Compound; Symmetry; Case; Functional; Result; measured
YMgSn₃; Pbcm, orthorhombic; -; r²SCAN; "PDOS(E_F) of yttrium 4d orbitals per eV per atom of Y 0.51; PDOS(E_F) of tin 5s orbitals per eV per atom of Sn 0.049; PDOS(E_F) of tin 5p orbitals per eV per atom of Sn 0.47"; -
(001)-oriented farringtonite-type MgCo₂(PO₄)₂ surface; -; top layer half a layer of Mg, then O; r2SCAN+U; atom-projected moment m of the Co atoms closest to the surface 2.48 μ_B; -
BaMg₂Bi₂; P-3m1, trigonal; conduction-band electrons; HSE06+SOC; "S (300 K, doping 1e+18 cm⁻³) -432 μV/K; S (300 K, doping 1e+19 cm⁻³) -276 μV/K; S (300 K, doping 1e+20 cm⁻³) -134 μV/K; S (300 K, doping 1e+21 cm⁻³) -37 μV/K"; -
NiAs-type MnSb; P63/mmc; (10-12) surface, ending in Sb over 2 Mn; r²SCAN; surface energy σ 0.70 J/m²; -
CrAsTe; Pca2₁, orthorhombic; -; r²SCAN; "bulk/shear modulus ratio 1.41; longitudinal sound velocity 4.79 km s⁻¹; sound velocity v_T (shear mode) 2.89 km s⁻¹; mean sound speed 3.20 km s⁻¹; θ_D 341 K; minimum lattice thermal conductivity 0.75 W/m·K"; -
Ca3EuBr8; R-3m; -; r2SCAN+rVV10; magnetization 0.21 T; -
TaFe₂Ru; P4mm, tetragonal; -; r2SCAN+SOC; orbital contribution to the Ta magnetic moment with spins oriented along the a axis -0.025 μ_B; -
SrPdIn4; Cmcm; (100) surface, ending in SrPdIn4 over SrPdIn4; r²SCAN; isotropic surface stress f (tensile positive) 1.2 N/m; -
Tl2O3; R-3c; -; r²SCAN; mean atomic volume 14.4 Å³/atom; Tl2O3 (Ia-3): volume = 14.61 Å³/atom (diffraction)
PtP₂O₇; P2₁/c, monoclinic; -; r2SCAN shifted to the HSE06 gap; "refractive index at 589 nm in a direction 11° from the a axis 1.89; n (E ∥ b, λ = 589 nm) 1.98; principal index of refraction at λ = 589 nm with vibration direction 12° from c 2.00"; -
MgHfZrIn; P4/nmm, tetragonal; -; r²SCAN; mean atomic volume 22.0 Å³/atom; -
Ga₂O₃; Pbcn, orthorhombic; -; r²SCAN; minimum gallium–oxygen bond distance d_min 1.93 Å; -